We ran r2SCAN + spin-orbit coupling on Cs2CaTe2 (Ibam) and found that its spin-splitting energy ΔE (VB) is 0.00 meV, its valence-band spin-splitting coefficient α is 0.00 eV Å, its conduction-band spin splitting Δ_c is 0.00 meV and its conduction band spin splitting parameter α_c is 0.00 eV Å.
When the CaCl2(010)/CaTa4O11(10-12) interface is calculated with r2SCAN+rVV10 with HSE06 band edges, the valence band offset of CaCl2 with respect to CaTa4O11 is 0.317 eV and the conduction band offset of CaCl2 with respect to CaTa4O11 is 2.41 eV.
When CuAu(101)/SnO2(101) (rutile type) is calculated with r2SCAN+rVV10, the equilibrium interface separation d_eq is 1.71 angstrom.
When BeZn2S3 (Imm2) is calculated with GGA-PBEsol (remark: without LO-TO splitting), the ω_max(Γ) is 547 cm⁻¹.
We ran r2SCAN + spin-orbit coupling on ErPdP (#62) (remark: The undoped crystal's own electrons and holes change the coefficient by 10 μV/K or more up to 10¹⁹ per cm³ at 300 K, up to 10²⁰ at 600 K and up to 10²⁰ at 900 K, and the second set's often at heavier doping and lower temperature too. Those values, of which some even have their sign reversed, hang on the overlap, and on giving electrons and holes the same relaxation time. r2SCAN can close a real gap. In the DFT code and without spin-orbit coupling, HSE06 gives these bands no gap) and found that its c-axis Seebeck coefficient α_c (undoped, T = 300 K) is 8 uV/K, its c-axis Seebeck coefficient α_c (undoped, T = 600 K) is -37 uV/K and its c-axis Seebeck coefficient α_c (undoped, T = 900 K) is -50 uV/K.
We ran r2SCAN meta-GGA on Sr2Pd6AuGe (#12) and found that its optical reflectivity R at 450 nm is 52 %, its optical reflectivity R at 550 nm is 56 %, its optical reflectivity R at 633 nm is 53 % and its optical reflectivity R at 650 nm is 53 %.
We ran vdW-DF3-opt1 on Sb2Se2Te (R-3m) (remark: doubtful: the gap is so narrow that the bands may be crossed or inverted) and found that its theoretical bandgap is 0.1 eV.
When Sn-119 Moessbauer spectrometry of Ba2In4GaSn3 (#115) is calculated with r2SCAN meta-GGA, the mean isomer shift δ with respect to CaSnO3 or SnO2 is 2.12 mm/s.
We ran r2SCAN+rVV10 on PrHIBr (#164) (remark: 4f levels left out) and found that its ΔE_hull is 3 meV per atom, its calculated density is 5.42 g/cm³ and its SOC-corrected formation energy is -1.588 eV atom⁻¹.
We ran r2SCAN+rVV10 on Fm-3m HfC(100) on R-3m AgInO2(01-12) (remark: this method failed a lab check: work of separation) and found that its work of separation per unit area is 2.09 J m⁻².
We ran HSE12s on PtPdV6Si4 (#6) (under uniaxial strain of -3% in the [010] direction, other dimensions fixed) and found that its theoretical bandgap is 0.0 eV.
We ran r2SCAN meta-GGA on YRhZn2 (Cmcm) and found that its magnetization M is 0.0 μB per atom.
When ZnBeTe2 (#115) (600 K) is calculated with r2SCAN+rVV10, the phonon frequency at 50% of cumulative κ_lat (grain size 100 nm) is 66 cm⁻¹ and the phonon frequency at 90% of cumulative κ_lat (grain size 100 nm) is 106 cm⁻¹.
We ran r2SCAN meta-GGA on ZnMnS2 (#156) (300 K) and found that its a-axis lattice thermal conductivity is 20 W/(m·K), its b-axis lattice thermal conductivity is 20 W/(m·K) and its LTC along the c-axis is 19 W/(m·K).
We ran r2SCAN meta-GGA on Ba3Mg7Pt4 (C2/m) and found that its density of states at the Fermi energy is 0.41 per eV per atom.
We ran r2SCAN+rVV10 on Pb3Sn2GeTe6 (#164) (remark: without spin-orbit coupling) and found that its theoretical bandgap is 0.5 eV.
We ran HSE06 hybrid DFT on SrB2MnO6 (R-3) (spins parallel) and found that its theoretical bandgap is 3.7 eV.
We ran r2SCAN meta-GGA on CaLa6Sc (#123) and found that its magnetization M is 0.0 μB per atom.
We ran r2SCAN meta-GGA on CoUSe3 (#62) and found that its mean energy of the filled selenium 4p states measured from the Fermi level is -3.36 eV.
We ran HSE06 hybrid DFT on a (001)-oriented zinc diarsenide surface (#96) (9.7 Å thin film) and found that its theoretical smallest direct gap is 2.159 eV. In experiments on bulk ZnAs2 (monoclinic, P21/c), the band gap is 1.05 eV (exciton optical spectroscopy).
We ran r2SCAN meta-GGA on 1T-silicon(IV) sulfide and found that its B_0 is 35 GPa.
When Y3Ru2In (#123) is calculated with PET-OMat-S (machine-learned potential), the lowest zone-center optical phonon frequency (negative if imaginary) is 61.63 cm⁻¹.
We ran DD-RSH-CAM on Li on Sr's site in SrSeO3 (P21/c) (remark: further charges may be stable) and found that its charge-state transition level (0/1-) referenced to the VBM is 1.67 eV and its charge-state transition level (0/1-) under the CBM is 5.94 eV.
When Br on S's site in In6S7 (P21/m) (site 2e at 0.56 0.25 0.59, in the growth that favours it most) is calculated with r2SCAN with HSE06 band edges, the formation energy (charge +1, Fermi level at VBM) is -0.11 eV and the formation energy (charge 0, Fermi level at VBM) is 0.69 eV.
We ran r2SCAN+D4 on Hf2AsSe2 (R-3m) and found that its calculated density is 8.48 g/cm³, its ΔE vs. competing phases is 26 meV per atom and its DOS at E_F is 0.28 per eV per atom.
When AuSn(10-11)/InSb(100) is calculated with r2SCAN+rVV10, the minimum atom–atom distance between film and substrate is 2.69 angstrom.
When Ba2SrSnS4 (Imma) is calculated with r2SCAN+rVV10, the electron band mass is 0.52 mₑ.
We ran HSE06 hybrid DFT on a substitutionally disordered alloy of Pt(Se1−xSx)2 (x = 0.257) (#164) and found that its separation between the VBM and the conduction-band edge close to wave vector (0.28, 0.33, 0.05) is 0.57 eV and its separation between the VBM and the conduction-band edge close to wave vector (0.11, 0.17, 0.45) is 0.65 eV.
We ran HSE06 + spin-orbit coupling on holes in wurtzite InAs (P63mc) and found that its maximum S²σ/τ at 300 K for abs(S) ≥ 100 μV/K is 3.9 ×10¹⁰ W/(m K² s), its maximum S²σ/τ at 600 K for abs(S) ≥ 100 μV/K is 12 ×10¹⁰ W/(m K² s) and its maximum S²σ/τ at 900 K for abs(S) ≥ 100 μV/K is 32 ×10¹⁰ W/(m K² s).
We ran r2SCAN meta-GGA on Ir4PdAuZn6 (I4/mmm) (-1% uniaxial strain along [001]) and found that its theoretical bandgap is 0.0 eV.
We ran rigid-ion Morse (force field) on ZnAl2O4 spinel (Fd-3m) (-1.5% biaxial strain in the (001) plane, other dimensions held) and found that its energy relative to the unstrained structure is 6.645 meV per atom and its mean in-plane stress σ_∥ (positive = tensile) is -7.889 GPa.
When PdCuAg14 (#38) is calculated with r2SCAN meta-GGA, the Bader volume averaged over Pd sites is 17.7 Å³, the Bader volume averaged over Cu sites is 13.6 Å³ and the Bader volume averaged over Ag sites is 17.0 Å³.